Computed values

| Formula | Symmetry | System | Functional | Volume [Å³/atom] | experiment |
|---|---|---|---|---|---|
| orthorhombic Sr₃Ir intermetallic | Pnma | - | optB86b-vdW | 34.0 | - |
| monoclinic calcium lanthanum niobium oxide (Ca₂LaNbO₆) | C2/m | - | AM05 | 14.1 | - |
| Ta3W2Mo | Cmmm | - | PBEsol | 16.4 | - |
| ZrSnS2Se2 | P3m1 | +1.2% biaxial strain in the (0001) plane | r2SCAN+D3(BJ) | 24.7 | - |
| monoclinic Sn₂ZrSe₅Te | Cm | - | rVV10 | 27.9 | - |
| RhAsSe | P213 | - | r2SCAN | 17.7 | - |
| rhombohedral lithium tin arsenide (LiSn₂As₂) | R3̄m | - | PBEsol | 22.8 | - |
| rhombohedral yttrium scandium aluminum nitride (Y₃Sc₃Al₂N₈) | R3m | -1.5% uniaxial strain parallel to [11̄00] | HISS | 11.5 | - |
| orthorhombic Nb₂Au₃ intermetallic | Immm | - | PBEsol | 16.9 | - |
| Sn4C2AsSe | P-6m2 | - | HSE06 | 18.5 | - |
| BaSrGe | P4/nmm | - | r2SCAN | 37.7 | - |
| V5S8 | C2/m | - | r2SCAN | 17.8 | - |
| face-centered cubic Ru | - | - | r2SCAN | 13.6 | Ru (P63/mmc): volume 13.57 Å³/atom (diffraction) |
| BaCuSn3 | I4mm | - | BEEF-vdW | 28.3 | - |
| FeNi3 | Cmmm | - | r2SCAN | 10.9 | FeNi3 (Pm-3m): volume 11.14 Å³/atom (diffraction) |
| cubic cesium palladium hydride (Cs₂PdH₆) | Fm3̄m | - | r2SCAN | 20.2 | - |
| NaAg2GaCl6 | R3 | - | PBEsol | 22.3 | - |
| monoclinic silver zinc palladium oxide (Ag₄ZnPd₃O₈) | C2/m | - | r2SCAN | 13.1 | - |
| orthorhombic LiCu₂PS₄ | Pmn2₁ | - | r2SCAN | 17.9 | - |
| monoclinic HgCr(SeO₄)₂ | C2/m | - | r2SCAN | 14.3 | - |
| cubic Sc₂AgSn intermetallic | Fm3̄m | - | r2SCAN-L | 21.1 | - |
| hexagonal yttrium niobium nitride (YNbN₂) | P6₃/mmc | +1.5% (0001) biaxial strain | PBEsol | 12.2 | - |
| tetragonal Ti₅WMn₄ intermetallic | P4/mmm | under an applied pressure of 4 GPa | PBEsol | 13.0 | - |
| Y2BiNpO8 | Cmmm | - | r2SCAN | 14.8 | - |